Calculated properties

* Hf2SnSe4Te2 (P3m1, #156): rVV10 lowest zone-center optical phonon frequency (negative if imaginary) 13.95 cm-1
* Mg3Hf2NbN6 (C2/m, #12): DFT (r2SCAN) V/N 10.9 Å³/atom
* Ag2AuGe (Pmm2, #25), (010) face: DFT (r2SCAN) surface formation energy 0.66 J m⁻²
* ordered ZrPtGe0.5Si0.5 (P2_1/m, #11): r²SCAN+D4 calculated density 11.20 g/cc, ΔE vs. competing phases 16 meV per atom, density of states at the Fermi energy 0.08 per eV per atom
* CuPt-ordered Ga2AsP (R3m), electrons: r²SCAN+SOC maximum PF/τ at room temperature 20 ×10¹⁰ W/(m K² s), maximum PF/τ at 600 K 71 ×10¹⁰ W/(m K² s), maximum PF/τ at 900 K 140 ×10¹⁰ W/(m K² s)
* Li2CrTi2S6 (C2/m, #12): DFT (r2SCAN) energy above the hull (EAH) 20 meV per atom, E_coh per atom 4.54 eV/atom, calculated density 3.06 g/cc
* Pd3Bi (Pmmn): DFT (r2SCAN) average partial charge on palladium by Bader partitioning -0.21 e, average partial charge on bismuth by Bader partitioning 0.63 e
* PtO(PO4) (C2/c, #15): DFT (r2SCAN) CIELAB lightness L* 47, a* coordinate in CIELAB color space -1, b* -14, chroma C* 14
* Pd2O3 (C2/m, #12): DFT (r2SCAN) intraband plasma frequency 1.00 eV, rms Fermi velocity ⟨v_F²⟩^(1/2) 1.66 ×10⁵ m/s, λ × ρ0 88.3 ×10⁻¹⁶ Ω m², smallest intraband plasma frequency 0.70 eV, maximum plasma energy ħω_p 1.35 eV, product of resistivity and electron mean free path along the most favourable axis 48.5 ×10⁻¹⁶ Ω m²
* Bi2Ga4O9 (Pbam, #55), (100) face, Bi termination above GaO: DFT (r2SCAN) outward relaxation of surface Bi atoms relative to the slab center -0.09 Å
* Mn (R-3m), at 5 GPa: CHGNet 0.3.0 (machine-learned potential) lowest zone-center optical phonon frequency (negative if imaginary) 61.14 cm-1
* MoO2F2 (Cmcm, #63), evaluated at temperature T = 300 K: r²SCAN+rVV10 lattice thermal conductivity along the a axis 6.2 W/(m K), b-direction phonon thermal conductivity kph 6.0 W/(m K), lattice thermal conductivity along the c axis 1.5 W/(m K)
* Rb4LiCd3F12 (Im-3m, #229): DFT (r2SCAN) unscreened free-carrier plasma energy ħω_p 1.18 eV, lowest plasmon energy 0.81 eV, extent of the optically clear region above the plasmon energy 0.00 eV, solar energy absorption of an opaque layer 90 %, VLT (10 nm film) 96 %, average interband ε₂ between 800 and 2500 nm 0.93
* GaSnBrCl4 (C2/m): r²SCAN+rVV10 principal component of the electric field gradient at the gallium site 2.36 ×10²¹ V/m², asymmetry parameter of the electric field gradient at Ga 0.77, magnitude of the Ga quadrupole coupling constant 9.77 MHz, highest Ga NQR frequency 5.35 MHz, principal component of the electric field gradient at the tin site -12.8 ×10²¹ V/m², asymmetry parameter of the electric field gradient at Sn 0.76
* CaAgIn3 (P2_1/m, #11): DFT (r2SCAN) 4d-projected electron count per Ag site in the occupied bands 9.7, occupied Ag 4d band center relative to the Fermi level -5.50 eV, 5s-projected electron count per In site in the occupied bands 1.3, occupied In 5s band center relative to the Fermi level -5.48 eV, 5p-projected electron count per In site in the occupied bands 2.3, occupied In 5p band center relative to the Fermi level -2.89 eV
* Cs6Cl5F (C2/m, #12): r²SCAN+rVV10 heat of formation -2.38 eV/atom
* arsenic(01-12)/1L-MoSSe (S side down) contact: r²SCAN+rVV10 unrelaxed interfacial cleavage energy 0.384 J m⁻², interface distance d 3.181 Å, work function Φ of the contact 4.512 eV, vacuum-level shift ΔE_vac upon sheet adsorption -0.531 eV
* CsPbYCl6 (P312): r²SCAN+rVV10 energy offset between the first and second valence bands 0.76 eV
* ordered Cd0.75Zn0.25O (P-43m, #215), evaluated at temperature T = 300 K: DFT (r2SCAN) third-order force as a percentage of the second-order force for classical thermal displacements 24, 100 × τ_4ph⁻¹/τ_total⁻¹ for heat-carrying modes 16, percentage of lattice thermal conductivity from wave-like tunnelling 3
* ordered Cd0.2Zn0.8Te0.8Se0.2 (Imm2, #44), substitutional vanadium impurity at the Zn site, Wyckoff 4d, x = 0, y = 0.4, z = 0.03: r²SCAN+rVV10 with HSE06 band edges E_ZPL (electron capture, initial charge +1) 1.17 eV, Franck-Condon shift dFC for capture of an electron by a center of charge +1 0.24 eV, mean phonon energy ħω for electron capture at q = +1 18 meV, lower bound on the electron–phonon coupling strength (Huang–Rhys S) for electron capture at defect charge +1 13.5, classical electron capture barrier for charge state +1 0.88 eV, peak emission energy Eem for electron capture at charge +1 (if radiative) 0.92 eV
* Na2YAsO4 (P2/m, #10): hybrid DFT (HSE06) (remark: doubtful: it includes the strain energy of another functional's geometry) heat of formation -1.99 eV/atom
* post-aragonite BaCO3, neutral Va_C, C-rich chemical potentials: DFT (r2SCAN) change in total magnetic moment 0.0 μB
* LiMgF3 (R3c, #161): a hybrid's calculation of manganese's light (HSE06 ΔSCF on r²SCAN+U's structure, scaled to measurement) Mn²⁺ photoluminescence (PL) energy 2.113 eV
* RbGaH3 (Imm2, #44): DFT (r2SCAN) Bader volume averaged over Rb sites 30.1 Å^3, Bader volume averaged over Ga sites 20.8 Å^3, Bader volume averaged over H sites 14.1 Å^3